* Mo₄N₃ (space group I4/mmm, #139): PBEsol density of states within about 0.2 eV of the Fermi energy 0.887 states/eV per atom
* Heusler Co₂FeGe: r2SCAN vibrational contribution to the free energy at 50 K 39 meV atom⁻¹, vibrational contribution to the free energy at 100 K 37 meV atom⁻¹, vibrational contribution to the free energy at 200 K 25 meV atom⁻¹, vibrational contribution to the free energy at 298 K 2 meV atom⁻¹, vibrational contribution to the free energy at 600 K -110 meV atom⁻¹, vibrational contribution to the free energy at 1000 K -318 meV atom⁻¹
* ZrTiN₂ (space group P6̄m2, #187): HSE06 (remark: doubtful: it includes the strain energy of another functional's geometry) formation energy per atom -1.71 eV atom⁻¹
* C₇H₆S₄ (space group P2₁/c, #14): r2SCAN+rVV10 formation energy per atom 0.04 eV atom⁻¹
* CsMnBr₃ (space group P6₃/mmc, #194): HSEsol mean atomic volume 32.1 Å³ per atom [expt.: volume = 32.76 Å³/atom (diffraction)]
* RbInBiH (space group R3m, #160), substitutional Sb on the Bi site, 1-in-8 replacement: HSE06 calculated widest gap in the density of states around E_F 0.457 eV, calculated occupied-unoccupied gap 0.457 eV
* TlSnBr2F (space group P21/m): r2SCAN+rVV10 hole DOS mass m_dh 2.3 m0, N_v at room temperature 9e+19 cm⁻³, energy separation between the two highest valence bands 0.02 eV
* TlAlF₄ (space group C2/c, #15): GW (G0W0 from r2SCAN) calculated minimum direct energy gap 7.60 eV, quasiparticle weight at the valence band maximum 0.82, spectral weight of the quasiparticle peak at the CBM 0.86, calculated electronic band gap E_g with SOC included 7.33 eV, calculated minimum direct band gap with spin-orbit coupling 7.34 eV
* NbMn2 (space group P63/mmc): r2SCAN partial DOS of Nb 4d states at E_F per eV and Nb atom 1.04, partial DOS of Mn 3d states at E_F per eV and Mn atom 0.49
* AlCrO₃ (space group R3̄, #148), calculated at 300 K: r2SCAN+U lattice thermal conductivity along the a axis 32 W/m·K, lattice contribution to the b-axis thermal conductivity 32 W/m·K, κ_ph ∥ c 34 W/m·K
* Cd6S4SeTe (space group P1): AM05 calculated widest gap in the density of states around E_F 0.280 eV, calculated occupied-unoccupied gap 0.280 eV
* Sr₅SnSe₆ (space group C2/m, #12), calculated at 300 K: r2SCAN+rVV10 ω at 50% κ_ph accumulation 47 1/cm, ω at 90% κ_ph accumulation 130 1/cm